Calculated properties

Compound	Space group	System	Theory	Bulk modulus [GPa]	experimental value
Cd-Nb-Au compound Cd$_3$NbAu$_4$	P4/mmm, #123	in the unit cell of Mg$_3$NbAu$_4$	HSE06	146	-
Ag4ZnIn2	C2/m	-	r²SCAN	78	-
Tm-Au compound Tm$_2$Au	Pnma, #62	-	r²SCAN	75	-
Cu-In-Sn compound Cu$_6$InSn	P$\bar{6}$m2, #187	-	r²SCAN	124	-
Mg-Y-Ag compound Mg$_2$YAg	F$\bar{4}$3m, #216	-	PBEsol	56	-
barium palladium copper nitride (Ba$_2$PdCuN)	P4/mmm, #123	-	r²SCAN	59	-
CaGeO$_3$ perovskite	Pnma, #62	-	PBEsol, Reuss's bound at 300 K, on the crystal relaxed again in that	174	bulk modulus = 194 GPa (orthorhombic perovskite, single crystal, high-pressure single-crystal X-ray diffraction)
Ca4InSb	P4/mmm	-	r²SCAN	31	-
Ba-Pd-In compound BaPd$_2$In$_3$	Cmcm, #63	-	r²SCAN	66	-
Ca4Sb2S	I-42d	-	r2SCAN+rVV10	41	-
Cu2Au3Sn	Cmmm	-	PBEsol	141	-
Cs3Na2Mn2F9	I4/mmm	-	r2SCAN+U	50	-
Mg-Ag-Zn compound Mg$_5$Ag$_6$Zn	Immm, #71	-	r²SCAN	74	-
Ti$_2$SiWC$_4$	P3m1, #156	-	r²SCAN	201	-
TiRuRhTl	F-43m	on the lattice of TiRuRhAl	PBEsol	371	-
ordered Ge$_{0.4375}$Si$_{0.5625}$	Pm, #6	-	r²SCAN	86	-
scandium tungsten carbide (ScWC$_2$)	R$\bar{3}$m, #166	-	r²SCAN	270	-
CaCoIrGe2	I-4m2	-	r²SCAN	107	-
Ti-Ru compound Ti$_5$Ru$_3$	P4/mmm, #123	-	r²SCAN	188	-
La-Au-Sn compound La$_8$AuSn$_2$	C2/m, #12	-	r²SCAN	38	-
lanthanum nickel arsenide (LaNiAs)	I4$_1$md, #109	-	HSE06	104	-
hcp Dy	-	-	rVV10	43	bulk modulus = 40.3 GPa (piston-cylinder compression)
Co-Pd-Pt compound Co$_2$Pd$_2$Pt$_3$	Imm2, #44	-	PET-OMat-S (machine-learned potential)	184	-
Zn-Ga compound Zn$_7$Ga$_2$	P$\bar{3}$1m, #162	-	r²SCAN	79	-